Computed values

Within DFT-r2SCAN, VTa2C3 in P-3m1 is found to have a density of states within about 0.2 eV of the Fermi level of 0.401 states/eV per atom.
ordered HgS$_{0.2}$Te$_{0.8}$ in R3m was studied in DFT (LDA) (remark: doubtful), where its density of states within about 0.2 eV of the Fermi level equals 0.055 states/eV per atom.
TaWN in P3m1 was studied in DFT-PBEsol, where its density of states within about 0.2 eV of the Fermi level equals 0.570 states/eV per atom, its mean Fermi velocity equals 6.357 10⁵ m/s, its shear modulus (Hill average) equals 102.0 GPa, its Young's modulus (Hill average) equals 276.2 GPa, its elastic constant C11 equals 444.5 GPa and its elastic constant C12 equals 189.9 GPa.
dihafnium silicide in I4/mcm (on the lattice of Hf2Ge) was studied in DFT-PBEsol, where its density of states within about 0.2 eV of the Fermi level equals 0.442 states/eV per atom, its Drude plasma energy (mean over directions) equals 3.616 eV, its Drude plasma energy (in the basal plane) equals 2.815 eV, its Drude plasma energy (along c) equals 4.837 eV, its resistivity times mean free path, ρλ (mean over directions) equals 18.15 10⁻¹⁶ Ω m² and its resistivity times mean free path, ρλ (in the basal plane) equals 27.46 10⁻¹⁶ Ω m².
In the lab, YZn (Pm-3m) shows a C11 of 94 GPa and a C12 of 46.5 GPa (single crystal, single-crystal measurement). Within DFT-PBEsol, B2 YZn is found to have a density of states within about 0.2 eV of the Fermi level of 1.142 states/eV per atom, a mean Fermi velocity of 2.914 10⁵ m/s, a shear modulus (Hill average) of 34.77 GPa, a Young's modulus (Hill average) of 88.77 GPa, an elastic constant C11 of 95.75 GPa and an elastic constant C12 of 51.50 GPa.
A15 Nb$_3$Ga was studied in SCAN, where its density of states within about 0.2 eV of the Fermi level equals 1.381 states/eV per atom.
As measured, NiAl (Pm-3m) at ambient pressure has a C11 of 211.5 GPa (single crystal). As measured, NiAl (B2, Pm-3m) at ambient pressure has a shear modulus of 71.5 GPa (298 K), a Young's modulus of 206 GPa and a C12 of 143 GPa (single crystal, 298 K). Within DFT-PBEsol, B2 nickel monoaluminide in Pm-3m (at 2.5 GPa) is found to have a density of states within about 0.2 eV of the Fermi level of 0.408 states/eV per atom, a mean Fermi velocity of 7.407 10⁵ m/s, a shear modulus (Hill average) of 81.53 GPa, a Young's modulus (Hill average) of 213.2 GPa, an elastic constant C11 of 235.3 GPa and an elastic constant C12 of 159.3 GPa.
PtAl$_5$ in P4/mmm was studied in revTPSS, where its density of states within about 0.2 eV of the Fermi level equals 0.388 states/eV per atom.
In experiments on Pt (Fm-3m), the shear modulus is 60.8 GPa (293 K), the Young's modulus is 170 GPa (fcc, 293 K), the C11 is 347 GPa (cubic, single crystal, 298 K) and the C12 is 250.7 GPa (single crystal, 300 K). Within DFT-PBEsol, platinum in Fm-3m is found to have a density of states within about 0.2 eV of the Fermi level of 1.798 states/eV per atom, a mean Fermi velocity of 4.332 10⁵ m/s, a shear modulus (Hill average) of 65.64 GPa, a Young's modulus (Hill average) of 183.1 GPa, an elastic constant C11 of 357.6 GPa and an elastic constant C12 of 256.6 GPa.
ZrNbCN in P3m1 was studied in DFT-PBEsol, where its density of states within about 0.2 eV of the Fermi level equals 0.202 states/eV per atom, its mean Fermi velocity equals 4.908 10⁵ m/s, its shear modulus (Hill average) equals 160.2 GPa, its Young's modulus (Hill average) equals 404.5 GPa, its elastic constant C11 equals 526.8 GPa and its elastic constant C12 equals 166.2 GPa.
NaCl-type yttrium monosulfide was studied in DFT (LDA), where its density of states within about 0.2 eV of the Fermi level equals 0.427 states/eV per atom, its mean Fermi velocity equals 9.226 10⁵ m/s, its Drude plasma energy (mean over directions) equals 7.085 eV and its resistivity times mean free path, ρλ (mean over directions) equals 9.516 10⁻¹⁶ Ω m².
Measurements on Nb (Im-3m) at ambient pressure find a plasma energy of 7.91 eV (from infrared Drude fit, optical) and a product of resistivity and mean free path of 3.7 10⁻¹⁶ Ω m² (the empirical constant of Goodman and Kuhn). niobium in Im-3m (at 5 GPa) was studied in DFT-r2SCAN, where its density of states within about 0.2 eV of the Fermi level equals 1.398 states/eV per atom, its mean Fermi velocity equals 6.050 10⁵ m/s, its Drude plasma energy (mean over directions) equals 9.542 eV and its resistivity times mean free path, ρλ (mean over directions) equals 3.879 10⁻¹⁶ Ω m².
Within DFT-PBE, CuAl$_6$ in R-3 (on the lattice of AgAl6) is found to have a density of states within about 0.2 eV of the Fermi level of 0.377 states/eV per atom.
Within DFT-PBE, hexagonal close-packed rhenium (+3% biaxial strain in the (10-10) plane) is found to have a density of states within about 0.2 eV of the Fermi level of 0.867 states/eV per atom, an energy relative to the unstrained cell of 52.02 meV/atom and a mean in-plane stress, positive in tension of 17.53 GPa.
Within DFT-PBEsol, ordered GaP$_{0.5}$Sb$_{0.5}$ in P3m1 (on the lattice of Ga2PAs) is found to have a density of states within about 0.2 eV of the Fermi level of 0.074 states/eV per atom.
Within DFT-PBEsol, Ge$_2$SiC in P-4m2 (-2% uniaxial strain along [001]) is found to have a density of states within about 0.2 eV of the Fermi level of 0.062 states/eV per atom, a shear modulus (Hill average) of 75.05 GPa, a Young's modulus (Hill average) of 185.1 GPa, an elastic constant C11 of 203.1 GPa, an elastic constant C12 of 57.80 GPa and an elastic constant C13 of 79.55 GPa.